Formula	Symmetry	System	lab value	Functional	Remark	Result
amorphous Ge₂₅Sb₁₈S₅₇	-	-	-	r²SCAN+rVV10	a learned potential made the glass	site-averaged Ge Born charge 2.43 e; site-averaged S Born charge -1.78 e; site-averaged Sb Born charge 2.25 e
hafnium vanadium ruthenium boride (Hf₂VRu₅B₂)	P4/mbm, tetragonal	-	-	DFT (r2SCAN)	-	plasma frequency 2.68 eV; r.m.s. Fermi speed 3.32 ×10⁵ m/s; electrical resistivity times electron MFP 24.5 ×10⁻¹⁶ Ω m²; smallest principal plasma frequency 2.58 eV; maximum plasma frequency 2.87 eV; ρ0λ along the best axis 20.3 ×10⁻¹⁶ Ω m²
GeOSe	C2, monoclinic	-	-	r²SCAN+rVV10	-	B/G 1.57; vl 3.00 km/s; shear sound velocity 1.76 km/s; Debye-averaged speed of sound 1.95 km/s; ΘD 207 K; lower limit of lattice thermal conductivity 0.46 W/m·K
Mg3TaO5	P21/m	-	-	DFT (r2SCAN)	-	ΔEf -2.8 eV atom⁻¹
Ba2Rh3AgBi4	P-4m2	-	-	r²SCAN+rVV10	-	wavelength of the reflectance dip 480 nm; dip reflectance 29 %
(Y₀.₂₅Sc₀.₇₅)₂Si₂O₇	C2/m, monoclinic	substitutionally disordered alloy	-	DFT (r2SCAN)	-	ΔH_mix 5.6 meV/atom; Ω (regular solution model) 0.164 eV per shared site; ρ 3.57 g/cm³; volume expansion relative to Vegard's rule -0.3 %
Y5GeTe4	I4/m	-	-	r²SCAN+rVV10	-	bulk elastic modulus 67 GPa
intermetallic ScMgPt₆	P4/mmm, tetragonal	-	-	DFT (r2SCAN)	-	bulk elastic modulus 211 GPa
zinc sulfide (ZnS)	P6₃mc, hexagonal	pressure: 7.5 GPa	ZnS (16-layer polytype, P63mc) at ambient pressure: volume 19.78 Å³/atom (diffraction)	Stillinger-Weber (force field)	-	cell volume per atom 19 A^3/atom
cinnabar HgTe	P3121	-	HgTe (zincblende, F-43m): band gap 0.0 eV (298 K, zero-gap, direct)	hybrid DFT (HSE06)	-	computed Eg 1.0 eV
intermetallic La₂Ni₅Cu₅	Pmmm, orthorhombic	-	-	DFT (r2SCAN)	-	cell volume per atom 15 A^3/atom
Ba₂AsI	R3̄m, rhombohedral	-	-	r²SCAN+rVV10	-	magnitude of CQ(As) 22.9 MHz; highest nuclear quadrupole resonance frequency of arsenic 11.4 MHz; EFG Vzz (I) -0.118 ×10²¹ V/m²; asymmetry parameter of the electric field gradient at I 0.00; magnitude of CQ(I) 1.96 MHz; highest nuclear quadrupole resonance frequency of iodine 0.588 MHz
Cu2MnGeSe4	Pmn21	-	-	DFT (r2SCAN)	-	B/G 2.64; vl 4.25 km/s; shear sound velocity 2.14 km/s; Debye-averaged speed of sound 2.39 km/s; ΘD 253 K; lower limit of lattice thermal conductivity 0.60 W/m·K
Mg₂Zr₂NiPtZn₂	P4̄m2, tetragonal	-	-	DFT (r2SCAN)	-	imaginary part of the interband dielectric function at 0.5 eV 36; imaginary part of the interband dielectric function at 0.75 eV 41; imaginary part of the interband dielectric function at 1 eV 48; imaginary part of the interband dielectric function at 1.25 eV 35; imaginary part of the interband dielectric function at 1.5 eV 22; imaginary part of the interband dielectric function at 2 eV 15
Co4Al3Sn	P4/mmm	-	-	DFT (PBEsol)	-	DOS within ~0.2 eV of EF 0.548 states/eV per atom; arithmetic mean of the Voigt and Reuss shear moduli 93.08 GPa; Young's modulus (Voigt–Reuss–Hill average) 239.1 GPa; elastic constant C11 308.6 GPa; elastic constant C12 109.0 GPa; elastic constant C13 138.7 GPa
titanium indium silicide (TiInSi)	Cmcm, orthorhombic	-	-	DFT (PBEsol)	-	DOS within ~0.2 eV of EF 0.490 states/eV per atom; arithmetic mean of the Voigt and Reuss shear moduli 54.03 GPa; Young's modulus (Voigt–Reuss–Hill average) 139.0 GPa; intraband plasma frequency ωp (isotropic average) 4.153 eV; ρ × λ (directional average) 16.08 10⁻¹⁶ Ω m²; ν_VRH 0.286
calcium yttrium bismuth selenide (CaYBiSe₄)	P2/m, monoclinic	300 K	-	r²SCAN+rVV10	-	v_median of heat carriers along the axis of smallest κ 1.1 km/s; median heat-carrier lifetime in the least thermally conductive direction 18 ps
yttrium palladium aluminum germanide (Y₂Pd₄AlGe₃)	P4̄m2, tetragonal	-	-	DFT (r2SCAN)	-	ρλ along the worst axis 19.2 ×10⁻¹⁶ Ω m²
ordered Sr₀.₅Ca₀.₅Se	R3̄m, rhombohedral	-	-	r²SCAN+rVV10	-	mean force-constant self-term for Sr 84 N/m; mean force-constant self-term for Ca 73 N/m; mean force-constant self-term for Se 81 N/m
lanthanum scandium aluminum oxide (La₄Sc₃AlO₁₂)	P1̄, triclinic	-	-	DFT (r2SCAN)	without LO-TO splitting	ω_max(Γ) 708 cm⁻¹
silver bismuth fluoride (AgBiF₄)	I4₁/amd, tetragonal	-	-	DFT (r2SCAN)	-	cell volume per atom 15 A^3/atom
scandium hafnium nitride (Sc₂HfN₃)	Immm, orthorhombic	-	-	DFT (PBEsol)	-	ρ 7.68 g/cm³; energy relative to competing phases -4 meV/atom; total density of states (TDOS) at EF 0.18 per eV per atom
Cu₂BeSiTe₄	I4̄2m, tetragonal	n-type carriers	-	HSE06 + SOC	-	thermopower at 300 K for a doping level of 1e+18 cm⁻³ -388 uV/K; thermopower at 300 K for a doping level of 1e+19 cm⁻³ -200 uV/K; thermopower at 300 K for a doping level of 1e+20 cm⁻³ -67 uV/K; thermopower at 300 K for a doping level of 1e+21 cm⁻³ -42 uV/K
nickel hafnium antimonide (Ni₂HfSb)	P6₃/mmc, hexagonal	-	-	DFT (r2SCAN)	-	C_abs/V of a small sphere in water (400–700 nm) 11 μm²/μm³; C_abs/V of a small sphere in water (700–1350 nm) 5.0 μm²/μm³
amorphous 74ZnO·15HfO₂·11SnO₂	-	-	-	DFT (r2SCAN)	a learned potential made the glass	total dielectric constant (electronic + ionic) 15.522
AuCu3-type YTl₃	Pm3̄m, cubic	-	volume 25.71 Å³/atom (diffraction)	DFT (r2SCAN)	-	cell volume per atom 26 A^3/atom
ordered La₃SiTe₁.₅Se₀.₅	C2/m, monoclinic	-	-	r²SCAN+rVV10	-	imaginary part of the interband dielectric function at 0.5 eV 5.5; imaginary part of the interband dielectric function at 0.75 eV 2.7; imaginary part of the interband dielectric function at 1 eV 3.4; imaginary part of the interband dielectric function at 1.25 eV 7.5; imaginary part of the interband dielectric function at 1.5 eV 8.3; imaginary part of the interband dielectric function at 2 eV 6.3
silver zinc zirconium fluoride (Ag₂ZnZr₂F₁₄)	C2/m, monoclinic	-	-	hybrid DFT (HSE06)	-	largest absolute integrated magnetization in any Ag atomic sphere 0.61 Bohr magnetons
trirutile-type Li₂TiF₆	-	ε_biax = +2.4% in the (100) plane	-	HSE12	doubtful: the cell may not be fully relaxed	computed Eg 7.4 eV
intermetallic Ti₂MnFe	P4/mmm, tetragonal	-	-	DFT (r2SCAN)	-	Ti-3d N(EF) per eV per Ti atom 0.62; Mn-3d N(EF) per eV per Mn atom 0.88; Fe-3d N(EF) per eV per Fe atom 0.60
AlAs₃O₉	Cc, monoclinic	-	-	DFT (r2SCAN)	-	B/G 1.42; vl 5.52 km/s; shear sound velocity 3.32 km/s; Debye-averaged speed of sound 3.68 km/s; ΘD 465 K; lower limit of lattice thermal conductivity 1.2 W/m·K
intermetallic Fe₃Pd₅	P4/mmm, tetragonal	(110) slab, 3.8 Å thick	-	PBEsol+DMFT	-	maximum long-time d-shell magnetic moment in the paramagnetic phase 2.993 Bohr magnetons; instantaneous d-shell moment (maximum over sites) 3.087 Bohr magnetons